Computed values

According to HSE06 + spin-orbit coupling, holes in AgBaSe2TeY (#63) has a maximum power factor divided by relaxation time at room temperature of 4.2 ×10¹⁰ W/(m K² s), a maximum power factor divided by relaxation time at 600 K of 11 ×10¹⁰ W/(m K² s) and a maximum power factor divided by relaxation time at 900 K of 19 ×10¹⁰ W/(m K² s).
According to r2SCAN+rVV10, CoN2Se2 (C2/m) has a perceptual lightness L* of 69, a CIELAB a* (+ red, − green) of -6, a b* of -2 and a CIELAB chroma of 6.
According to r2SCAN+rVV10, Ba2GaS5Sc (#36) (at 300 K) has a lattice thermal conductivity (κ_l) along [100] of 4.8 W/m-K, a lattice thermal conductivity along the b axis of 1.4 W/m-K and a c-axis lattice thermal conductivity of 2.1 W/m-K.
According to r2SCAN + spin-orbit coupling, n-type carriers in CaO4Sb2 (#12) has a maximum power factor divided by relaxation time at room temperature of 9.6 ×10¹⁰ W/(m K² s), a maximum power factor divided by relaxation time at 600 K of 27 ×10¹⁰ W/(m K² s) and a maximum power factor divided by relaxation time at 900 K of 45 ×10¹⁰ W/(m K² s).
At the LDA level, AlPS2Se2 (#1) shows a formation enthalpy of -0.5 eV/atom.
At the HSE06 level, the (10-11) surface of hexagonal elpasolite Cs2NaAlF6 (R-3m) (ending in 2.5 F (out of 3 F) over Cs, from the bulk band edges) shows an E_vac − E_CBM of -0.4 eV.
According to r2SCAN, AuCu2Sc (#59) has a principal EFG component V_zz at the Sc site of 1.20 ×10²¹ V/m², an EFG asymmetry (Sc) of 0.21, a Sc quadrupolar coupling constant C_Q (absolute value) of 6.40 MHz, a highest-frequency Sc NQR line of 1.36 MHz, a principal EFG component V_zz at the Cu site of 1.32 ×10²¹ V/m² and an EFG asymmetry (Cu) of 0.38.
According to r2SCAN+U+rVV10, Cl8Ge2MnTl (#2) has a magnitude of m_s(Mn) with SOC of 3.74 μB.
According to r2SCAN, Ba2MoO6Sr (#14) has an E_above_hull of 0.0 meV/atom, a cohesive energy per atom of 5.72 eV/atom and a ρ_calc of 5.83 g cm⁻³.
At the r2SCAN level, RbIO4 (I41/a) shows a volume per atom of 19 Å3/atom. Experimentally, it has a volume of 19.04 Å³/atom (diffraction).
According to HSEsol, the Mo_Ni^0 defect in MoNi3 (#194) (24-atom cell) has an electronic density of states near the Fermi level (within about 0.4 eV) of 0.530 states/eV per atom.
At the HISS level, a neutral In-on-Zn antisite (4-fold site) in MgLa2Zn3In4 (P-4m2) (30-atom cell) shows an electronic density of states near the Fermi level (within about 0.4 eV) of 0.249 states/eV per atom.